First-principles data

Crystal	Space group	Case	Method	Remark	Result	measured
tetragonal KPb2Br5	I4/mcm	-	r2SCAN+rVV10	-	average partial charge on potassium by Bader partitioning 0.87 e; average partial charge on lead by Bader partitioning 1.19 e; average partial charge on bromine by Bader partitioning -0.65 e	-
stannite Cu2HgSiTe4	I-42m	germanium dopant on a silicon site (GeSi), substitution level 1/5	r2SCAN+SOC	-	substitution energy E_sub 0.02 eV	-
HoNi4Cd	F-43m	-	DFT-r2SCAN	-	stiffness coefficient c11 227 GPa; stiffness coefficient c12 110 GPa; stiffness coefficient c44 78.9 GPa	-
SrCo(PO4)2	P-1	-	DFT-HSE06	-	calculated direct band gap 1.10 eV	-
Rb4IrF10	I4/m	-	DFT-HSE06	-	calculated single-spin-channel band gap 4.80 eV	-
monoclinic Tl3BS4	C2	-	r2SCAN+rVV10	-	volume 24.8 Å3/atom	-
sanbornite (barium disilicate)	-	electron transport	r2SCAN + SOC	-	S (900 K, doping 1e+18 cm⁻³) -539 μV/K; S (900 K, doping 1e+19 cm⁻³) -343 μV/K; S (900 K, doping 1e+20 cm⁻³) -158 μV/K	-
rhombohedral LaRh(BO3)2	R-3	-	DFT-r2SCAN	-	bulk modulus B0 164 GPa	-
Ta3AlC2(0001)/Cu(110), coincidence cell 2	-	-	r2SCAN+rVV10	-	work of separation per unit area 4.09 J m-2; minimum interfacial distance 2.47 Å; Φ(Ta3AlC2) − Φ(Cu) 0.552 eV	-
D8m pentatungsten trisilicide	-	dilute-limit Ga incorporation	DFT-r2SCAN	it replaces Si; with a chemical potential of -0.47 eV for the replaced atom	heat of solution with respect to the pure elemental solute 0.15 eV	-
Hf3BN2	Immm	-	DFT-r2SCAN	-	dν/dP of the highest-wavenumber mode 2.8 cm-1/GPa; γi of the highest-frequency mode 0.98; minimum mode Grüneisen parameter for frequencies at or above 50 cm-1 0.98; volumetric elastic modulus 240 GPa	-
orthorhombic MgSiP2 (magnesium silicon phosphide)	Pna21	missing silicon atom (VSi), optimal growth conditions for forming the defect	r2SCAN with HSE06 band edges	further charges may be stable	defect formation energy at the valence band maximum (q = +4) 1.78 eV; defect formation energy at the valence band maximum (q = +3) 1.17 eV; defect formation energy at the valence band maximum (q = +2) 0.84 eV; defect formation energy at the valence band maximum (q = +1) 1.59 eV; defect formation energy at the valence band maximum (q = 0) 2.35 eV; defect formation energy at the valence band maximum (q = -1) 4.64 eV	-
orthorhombic La4GeN2(111) slab	Cmcm	-	DFT-r2SCAN	-	γ_surf 0.69 J m-2	-
rock-salt PbSe	Fm-3m	-	SCAN	-	G_iso 29.8 GPa; isotropic Young's modulus 75.2 GPa; ν (polycrystalline) 0.263; C11 131 GPa; C12 13.5 GPa; C13 13.5 GPa	shear modulus 25.4 GPa, Young's modulus 65.2 GPa (rock salt, ultrasonic sound velocity), Poisson's ratio 0.27 (polycrystal, PECS sintered), C11 124 GPa (cubic), C12 19 GPa (300 K)
M-YTaO4	C2/c	W on Ta's site	DFT-HSE06	further charges may be stable	donor level (0/+) above Ev 3.73 eV; donor level (0/+) below Ec 1.98 eV; acceptor level (-/0) above Ev 4.54 eV; acceptor level (-/0) below Ec 1.18 eV; transition level (3-/-) above Ev 5.53 eV; transition level (3-/-) below Ec 0.18 eV	-
MnSnF6	Fm-3m	-	r2SCAN+U shifted to the HSE06 gap	-	static index of refraction (electronic only) 1.42; optical dielectric constant 2.01; index of refraction n for 589 nm light 1.43; Abbe coefficient 43; direct optical absorption onset E_onset at 1 μm⁻¹ 4.60 eV; calculated absorption threshold measured from the band-gap energy 0.67 eV	-
cubic Mn3Al2Si3O12	Ia-3d	-	B3LYP	-	volume 10.0 Å3/atom	volume 9.79 Å³/atom (261 K, diffraction)
orthorhombic Hg3ZnTe4	Amm2	2 GPa	DFT (LDA)	-	lowest optical-branch frequency at the BZ center (negative for an imaginary mode) 10.04 cm-1	-
orthorhombic VNiGe	Pnma	-	DFT-r2SCAN	-	bulk modulus B0 156 GPa	-
orthorhombic V6SiC4	Cmcm	-	DFT-r2SCAN	-	surface energy γ of the lowest-energy face in its most stable termination at the carbon-rich limit 2.34 J m-2; Φ (lowest-energy face, lowest-energy termination, C-rich limit) 4.80 eV	-
Mg2HfSnN4	P2/m	-	DFT-r2SCAN	-	average partial charge on magnesium by Bader partitioning 1.72 e; average partial charge on hafnium by Bader partitioning 2.42 e; average partial charge on tin by Bader partitioning 2.11 e; average partial charge on nitrogen by Bader partitioning -1.99 e	-
orthorhombic HgScAu	Cmcm	-	DFT-r2SCAN	-	calculated VBM–CBM gap 0.00 eV	-
rhombohedral SrSiH6	R-3m	-	DFT-r2SCAN	-	3p orbital population per Si atom (occupied states) 2.7; occupied Si 3p band centre relative to the VBM -3.96 eV; 1s orbital population per H atom (occupied states) 1.3; occupied H 1s band centre relative to the VBM -2.71 eV	-
2H-WS2	P63/mmc	+2% uniaxial strain along [1-100]	r2SCAN+rVV10	-	E_strained − E_unstrained 5.132 meV/atom; σ (uniaxial, tension positive) 4.555 GPa	-
monoclinic K2ThIBr5	Cm	-	HSE06+D3(BJ)	-	volume 39.0 Å3/atom	-
tetragonal SrRhGe3	I4mm	10 GPa	DFT-r2SCAN	-	volume 18.4 Å3/atom	-
tetragonal Y2Co4InGe3	P-4m2	-	DFT-r2SCAN	-	maximum spin moment within an atomic sphere 1.39 Bohr magnetons	-
hexagonal potassium fluorosilicate(21-30) slab	P63mc	top layer F, then F, half a plane of F, half a plane of K, half a plane of F, F, KSi and F, from the bulk band edges	DFT-r2SCAN	-	surface ionization potential (IP) 8.87 eV	-
monoclinic CsRbSiTeSe2	C2/m	-	r2SCAN+rVV10	-	calculated VBM–CBM gap 1.99 eV	-
SiO2	R32	-	DFT-r2SCAN	-	bulk modulus B0 69 GPa	SiO2 (P42/mnm): bulk modulus 316.1 GPa (single crystal, Hill average of measured single-crystal constants)
monoclinic AmSeS	P21/c	-	DFT-r2SCAN	-	average partial charge on americium by Bader partitioning 1.66 e; average partial charge on selenium by Bader partitioning -0.44 e; average partial charge on sulfur by Bader partitioning -1.21 e	-
rhombohedral Zr4Ir2Co	R-3m	(0001) in-plane biaxial strain of +2%	DFT-r2SCAN	-	DOS within ~0.2 eV of EF 0.520 states/eV per atom; spin polarisation in the vicinity of the Fermi level 29.04 %; max. atomic spin moment ms 1.524 Bohr magnetons	-